Mo(100)/CaO(100) junction by r2SCAN+rVV10 -> shortest distance across the interface 2.34 Å, dipole-induced potential shift at the interface 3.00 eV
CuInO(PO4) (Pnma, orthorhombic) by hybrid DFT (HSE06) -> calculated minimum direct energy gap 4.21 eV
Al2NP (P-4m2, tetragonal), uniaxially strained by -2.4% along [100] by DFT (PBEsol) -> V/N 14.6 A^3/atom
intermetallic Sc2Ir3In (P-3m1, trigonal) by DFT (r2SCAN) -> Fermi-level DOS including spin-orbit effects 0.06 per eV per atom
hexagonal GeO2, (Y_Ge–Si_Ge) defect complex by hybrid DFT (HSE06) (remark: Si_Ge–Y_Ge can rearrange into a lower defect; shallow levels aren't counted) -> lowest charge at which the defect is stable -1 e
MnCo2Ga4 (P4/mmm), dilute Fe solute by DFT (r2SCAN) (remark: it replaces Co) -> solution enthalpy at the solid solubility limit 0.24 eV, solute misfit volume 2.2 Å³ per solute atom, solute magnetic moment 2.4 μ_B
potassium iridium fluoride (K3IrF6) (P2_1/c, monoclinic) by DFT (r2SCAN) -> r²SCAN bandgap excluding SOC 3.13 eV
intermetallic MoNi14Cu (P4/mmm, tetragonal) by r2SCAN+SOC -> total spin magnetisation (μ₀M_spin) 0.50 T
Ba5GaSi2 (I4/mcm) by DFT (r2SCAN) -> Ba 5d PDOS at E_F (states/eV/Ba atom) 0.34, Ga 4s PDOS at E_F (states/eV/Ga atom) 0.008, Ga 4p PDOS at E_F (states/eV/Ga atom) 1.02, Si 3p PDOS at E_F (states/eV/Si atom) 0.39
lambda-PrBO3, Pr_i defect by r2SCAN with HSE06 band edges (remark: 4f levels left out) -> acceptor ionization energy (0/−) 5.17 eV, (0/−) level's depth below the conduction band minimum 1.17 eV, (−/2−) level relative to the valence band maximum 5.29 eV, (−/2−) level's depth below the conduction band minimum 1.05 eV, (2−/3−) level relative to the valence band maximum 5.84 eV, (2−/3−) level's depth below the conduction band minimum 0.50 eV
Cu2NiSiO5(11-1) surface (C2/m, monoclinic), outermost layer Cu, subsurface O and, on the other side, outermost layer Cu, subsurface Cu and O by r2SCAN+U -> mean specific surface energy 1.21 J/m², energy separation of unfilled surface states below the conduction-band bottom 0.38 eV, isotropic part of the mean tensile surface stress 0.0 N/m
La3LuO6 (R-3), neutral Lu interstitial, 40-atom cell by DFT (r2SCAN) -> largest displacement of a host atom 0.622 Å
BaCu2O2 (I41/amd), +3% uniaxial strain along [001] by hybrid DFT (HSE06) -> V/N 16.7 A^3/atom; vs expt.: unstrained BaCu2O2 (I41/amd): volume 16.48 Å³/atom (diffraction)
In2TeS4(100) surface (I4/m, tetragonal), outermost layer 2 S, subsurface In2Te, from the bulk band edges by hybrid DFT (HSE06) -> surface ionisation energy 6.82 eV
barium zinc fluoride (BaZnF4) (Cmc2_1, orthorhombic), Zn_Ba defect, under the most favorable growth conditions for the defect by r2SCAN with HSE06 band edges -> ΔH_f (E_F = E_VBM + E_g/2) 1.16 eV
sodium lithium zinc hydride (Na3LiZn2H8) (P-3m1, trigonal) by DFT (r2SCAN) -> E above hull 3 meV atom⁻¹, cohesion energy 2.13 eV atom⁻¹, theoretical density 2.24 g/cc